non-crystalline La0.59Ta0.31Zr0.05Te0.05O1.86; r2SCAN+rVV10 (remark: a learned potential made the glass); specific heat capacity in the harmonic approximation at 100 K 0.155 J/(g K); specific heat capacity in the harmonic approximation at 150 K 0.218 J/(g K); specific heat capacity in the harmonic approximation at 200 K 0.263 J/(g K); specific heat capacity in the harmonic approximation at 250 K 0.296 J/(g K); specific heat capacity in the harmonic approximation at 300 K 0.319 J/(g K); specific heat capacity in the harmonic approximation at 400 K 0.348 J/(g K)
triclinic PdC10N2H8Br2Cl2 (P-1); r2SCAN+rVV10; number of electrons in occupied 2p states per N atom 3.5; mean energy of the filled nitrogen 2p states measured from the valence band edge -5.48 eV; number of electrons in occupied 1s states per H atom 0.7; mean energy of the filled hydrogen 1s states measured from the valence band edge -6.22 eV; number of electrons in occupied 4d states per Pd atom 8.7; mean energy of the filled palladium 4d states measured from the valence band edge -1.53 eV
orthorhombic La3SbSi (Cmmm); r2SCAN+rVV10; number of electrons in occupied 5s states per Sb atom 1.5; band center ε_5s − E_F of occupied Sb states -9.17 eV; number of electrons in occupied 5p states per Sb atom 3.6; band center ε_5p − E_F of occupied Sb states -2.44 eV
monoclinic AgGaSTe (Cc); HSE06 + spin-orbit coupling; S (undoped, highest-σ direction, 900 K) -568 μV K⁻¹; undoped Seebeck coefficient along the second-best conducting direction at 900 K -672 μV K⁻¹; undoped Seebeck coefficient along the third-best conducting direction at 900 K -682 μV K⁻¹
rhombohedral radium palladium bromide RaPdBr6 (R-3m); DFT (PBEsol); lowest q = 0 optical phonon frequency ν_opt (minus sign if imaginary) -30.36 1/cm
monoclinic indium sulfide In2S3 (C2/m); PET-OMAD-S (machine-learned potential); B_0 43 GPa [measured: In2S3 (I41/amd): bulk modulus 63 GPa (powder, high-pressure X-ray diffraction)]
V5Ru (Cmmm), +1.5% biaxial strain in the (100) plane; PET-OMAD-S (machine-learned potential); ΔE vs. the undeformed cell 4.485 meV per atom; mean biaxial stress (tension positive) 3.645 GPa
tetragonal magnesium cadmium zinc sulfide MgCdZn2S4 (I-42m), p-type carriers; HSE06 + spin-orbit coupling; thermoelectric power at 600 K and a carrier density of 1e+18 cm⁻³ 708 μV K⁻¹; thermoelectric power at 600 K and a carrier density of 1e+19 cm⁻³ 510 μV K⁻¹; thermoelectric power at 600 K and a carrier density of 1e+20 cm⁻³ 316 μV K⁻¹; thermoelectric power at 600 K and a carrier density of 1e+21 cm⁻³ 144 μV K⁻¹
Mn4Fe2Ga3 (P-3m1); DFT (r2SCAN); largest local moment 3.48 μ_B; net magnetization 1.80 T; abs(P(E_F)) 35 %; lowest energy among non-FM spin configurations, referenced to FM 20 meV per magnetic atom
tetragonal erbium vanadium oxide ErVO4 (I41/amd); DFT (r2SCAN) (remark: 4f moments left out); total magnetic moment per atom 0.00 Bohr magnetons per atom
Ag2HgSnTe3S (Cm), Sb on Sn's site, in the growth that favours it most; r2SCAN+rVV10 with HSE06 band edges; defect formation energy at the valence band maximum (q = +1) 0.38 eV; defect formation energy at the valence band maximum (q = 0) 0.73 eV; defect formation energy at the valence band maximum (q = -1) 1.33 eV
rock salt CZr; DFT (r2SCAN); enthalpy of formation -1.00 eV per atom [measured: formation enthalpy -45 kcal/mol (NaCl type)]
tetragonal barium lanthanum oxide Ba3LaO4 (I4/mmm); DFT (r2SCAN); imaginary dielectric function ε_2 (interband only) at 3 eV 0.08; imaginary dielectric function ε_2 (interband only) at 5 eV 1.5
monoclinic tantalum iridium selenide Ta2IrSe6 (C2/m); r2SCAN+rVV10; nearest-neighbour Ta–Se distance 2.47 Å; nearest-neighbour Ir–Se distance 2.54 Å
rhombohedral thallium tin chloride TlSnCl3 (R-3), neutral thallium vacancy (V_Tl), 30-atom cell; HISS; calculated maximum gap around the Fermi energy 3.206 eV; calculated electronic gap between occupied and empty levels 1.097 eV; net spin magnetisation per cell 1 μ_B; highest spin moment of any atom 0.273 μ_B
orthorhombic MgRuGa intermetallic (Pmmm), +0.8% biaxial strain in the (100) plane; MACE-MPA-0 (machine-learned potential); ΔE vs. the undeformed cell 0.872 meV per atom; mean biaxial stress (tension positive) 0.935 GPa